Computed values

Task: estimate the rev-vdW-DF2 result for NiCuSb2 (nickel copper antimonide) in P-3m1 (+1% biaxial strain parallel to (11-20)).
Answer: volume 19.4 Å³/atom
When unstrained NiCuSb2 (P-3m1) is measured, the volume is 18.26 Å³/atom (diffraction).

Task: estimate the r2SCAN result for TiTaCr2N4 (titanium tantalum chromium nitride) in Pmm2 (pressurized to 4.5 GPa) (remark: doubtful).
Answer: volume 9.5 Å³/atom

Task: estimate the r2SCAN+rVV10 result for Ba3Hf2Se7 (barium hafnium selenide) in Cmmm.
Answer: volume 29.1 Å³/atom

Q: What does rev-vdW-DF2 give for germanium monosulfide in Cmcm?
A: The volume is 20.2 Å³/atom.
When GeS (Pnma) is measured, the volume is 20.48 Å³/atom (diffraction).

Task: estimate the PET-OMat-S+D3(BJ) (machine-learned potential) result for InGaAl2P2SbAs in Cm (-1% biaxial strain in the (010) plane).
Answer: volume 23.8 Å³/atom

Q: What does MS-B86bl give for BaIn6AlGa in P4mm?
A: The volume is 26.4 Å³/atom.

Q: What does GFN1-xTB (tight binding) give for intermetallic Nb7Mo in P4/mmm (-1.5% biaxial strain parallel to (110))?
A: The volume is 18.3 Å³/atom.

Q: What does r2SCAN give for intermetallic SrSn2 in R-3m?
A: The volume is 34.6 Å³/atom.